DFT results

Crystal, Symmetry, System, Theory, Remark, Computed band gap Eg [eV], experiment
YbFCl, "P4/nmm, no. 129", P = 12 GPa, HSE, doubtful: two programs disagree under PBEsol; 4f levels left out, 6.90, -
Y2GeMoO8, "I-4, no. 82", -, HSE, -, 3.88, -
CdYb2S4 thiospinel, -, -, HSEsol, -, 1.98, band gap 2.5 eV (spinel)
LaIrC, P42/mmc, -, r²SCAN, -, 0.00, -
Zn2BeGe3As6, "C2, no. 5", -, HSEsol, doubtful, 0.34, -
Ti3Y3O8Se2, "P2_1/m, no. 11", -, r2SCAN+U, -, 0.88, -
PtPd2Se6, "C2/m, no. 12", -, HSE, -, 0.14, -
Pt2Co2GeSi, "P4mm, no. 99", -, HSE, -, 0.00, -
rhombohedral lanthanum tungsten nitride, -, -, HSE, -, 2.03, band gap 1.2 eV (powder)
CuOsSc2, "P4/mmm, no. 123", -, HSE, -, 0.00, -
TbAgGa2, Cmcm, -, r²SCAN, 4f levels left out, 0.00, -
BaLa2O4, Cmcm, +0.75% uniaxial strain along [100], GGA-PBEsol, -, 2.55, -
CdHg2SeS2, "Cmc2_1, no. 36", -, G0W0 with spin-orbit coupling, -, 0.68, -
BiLa3S6, "R-3, no. 148", -, HSE, -, 3.07, -
In2TeS4, "I4/m, no. 87", -, HSE, -, 2.39, -
palladium(II) bromide (PdBr2), "C2/c, no. 15", -, r2SCAN+rVV10, -, 0.76, -
PaMn2F11, "C2/c, no. 15", -, r2SCAN+U, -, 2.24, -
(101) Zr2La2O5Te2 surface, "I4/mmm, no. 139", film thickness 8.1 Å, HSE, -, 1.79, -
Pb7SSe5Te, "R3m, no. 160", -, HISS, -, 0.83, -
Cu3K3P2, "R-3m, no. 166", -, r²SCAN, -, 1.45, -
Re2Nd4O11, "P4_2/n, no. 86", -, r²SCAN, 4f levels left out, 0.77, -
NaBaP, P-62m, -, r2SCAN+rVV10, -, 1.21, -
Al2InN3, "Cmc2_1, no. 36", -, DD-r2SCANH with spin-orbit coupling, -, 3.66, -
RbFeS2O8, "P-3, no. 147", -, GW (G0W0@r2SCAN), -, 4.38, -
(010) K2N2Cl surface, "C2/m, no. 12", film thickness 10.5 Å, GGA-PBEsol, -, 0.00, -
PbCsI2Br, "Pnma, no. 62", r2SCAN+rVV10 optimized structure, r2SCANh, -, 2.57, -
Hf4Mn2Ir4NiPtAl4, I-42m, -, HSE, -, 0.00, -
K3Ce2YSe6, C2/m, -, HSE, -, 2.94, -
Sc3Cu2CsSe6, "C2/m, no. 12", -, HSE, -, 1.48, -
NbCuTl2S4, "Fddd, no. 70", -, HSE, -, 2.38, -
ZnAg2SiTe4, "I-4, no. 82", -, HSE, -, 1.52, -
AcSb, "Fm-3m, no. 225", -, r²SCAN, -, 0.10, -